We ran PBEsol on a film with its surfaces parallel to the (001) planes of intermetallic Mo₂Pd₃ (about 10 Å thick ({100} on the underlying cubic axes), with Ag for the outermost Pd) and found that its DOS near E_F (about ±0.2 eV) is 1.016 states/eV per atom.

When the lanthanum magnesium zinc nitride La₂MgZnN [P4/mmm] (at 1.5 GPa) is calculated with HSE06, the DOS near E_F (about ±0.2 eV) is 0.559 states/eV per atom.

When intermetallic Rh₂PdGa [I4/mmm] is calculated with r²SCAN, the DOS near E_F (about ±0.2 eV) is 1.232 states/eV per atom, the average electron speed at the Fermi level is 2.357 10⁵ m/s, the directionally averaged bare plasma frequency is 4.156 eV, the in-plane Drude plasma frequency is 4.216 eV, the c-axis unscreened plasma energy is 4.033 eV and the ρ_0λ averaged over transport directions is 8.860 10⁻¹⁶ Ω m².

When intermetallic SrNiAuZn [R3m] is calculated with PBEsol, the DOS near E_F (about ±0.2 eV) is 0.456 states/eV per atom and the average electron speed at the Fermi level is 5.404 10⁵ m/s.

We ran r²SCAN on the cesium uranium iodide Cs₂UI₆ [P3̄m1] (remark: doubtful) and found that its DOS near E_F (about ±0.2 eV) is 0.484 states/eV per atom and its spin polarization around the Fermi energy is 100 %.

We ran HSE06 on intermetallic TiNi₂ [Cmcm] (-1% uniaxial strain along [010]) (remark: doubtful: the average over energy may be far from the value at the Fermi level itself, and can even change the other way) and found that its DOS near E_F (about ±0.2 eV) is 0.491 states/eV per atom.

When the cesium copper arsenide CsCuAs [C2/m] (-0.5% biaxial strain in the (100) plane) is calculated with LDA, the DOS near E_F (about ±0.2 eV) is 0.704 states/eV per atom.

We ran rev-vdW-DF2 on manganese disulfide [R3̄m] and found that its DOS near E_F (about ±0.2 eV) is 0.492 states/eV per atom, its spin polarization around the Fermi energy is -16.78 % and its maximum local spin moment is 2.737 μ_B. As measured, MnS2 (Pa-3) has an ordered moment of 5 μB (for Mn, 4.2 K).

When lonsdaleite-type tin is calculated with vdW-DF2, the DOS near E_F (about ±0.2 eV) is 0.115 states/eV per atom.

When V2MoCr [F-43m] (+3% biaxial strain in the (001) plane, other dimensions held) is calculated with MS1, the DOS near E_F (about ±0.2 eV) is 0.986 states/eV per atom, the average electron speed at the Fermi level is 4.421 10⁵ m/s, the ΔE vs. the undeformed cell is 36.53 meV/atom and the half-trace of the in-plane stress tensor (compression negative) is 13.61 GPa.

We ran MS-PBEl on the nickel aluminum germanide NiAlGe [F4̄3m] (+2.4% uniaxial strain along [110]) and found that its DOS near E_F (about ±0.2 eV) is 0.335 states/eV per atom, its average electron speed at the Fermi level is 8.968 10⁵ m/s, its ΔE vs. the undeformed cell is 3.646 meV/atom and its uniaxial stress (tension positive) is 3.577 GPa.

When δ′-dititanium nitride is calculated with r²SCAN, the DOS near E_F (about ±0.2 eV) is 0.426 states/eV per atom.

We ran r²SCAN on SrPtCuGa2 [P4/nmm] (+0.5% biaxial strain in the (001) plane) (remark: doubtful) and found that its DOS near E_F (about ±0.2 eV) is 0.464 states/eV per atom.

We ran PBEsol on beta-molybdenum monoboride (+1.2% biaxial strain in the (100) plane) and found that its DOS near E_F (about ±0.2 eV) is 0.454 states/eV per atom, its average electron speed at the Fermi level is 5.876 10⁵ m/s, its ΔE vs. the undeformed cell is 5.634 meV/atom and its half-trace of the in-plane stress tensor (compression negative) is 7.230 GPa.

When cubic Mn3Ga [Fm-3m] is calculated with AM05+SOC, the DOS near E_F (about ±0.2 eV) is 1.122 states/eV per atom, the maximum local spin moment is 2.508 μ_B and the largest absolute orbital contribution to an atom's magnetic moment is 0.034 μ_B. In experiments on Mn3Ga (I4/mmm), the ordered moment is 3 μB (powder, for Mn, neutron diffraction).

We ran PBEsol on Mg3CuZn2 [P4/mmm] and found that its DOS near E_F (about ±0.2 eV) is 0.304 states/eV per atom, its directionally averaged bare plasma frequency is 8.333 eV, its in-plane Drude plasma frequency is 8.291 eV, its c-axis unscreened plasma energy is 8.417 eV, its ρ_0λ averaged over transport directions is 8.771 10⁻¹⁶ Ω m² and its ρλ perpendicular to the c-axis is 8.762 10⁻¹⁶ Ω m².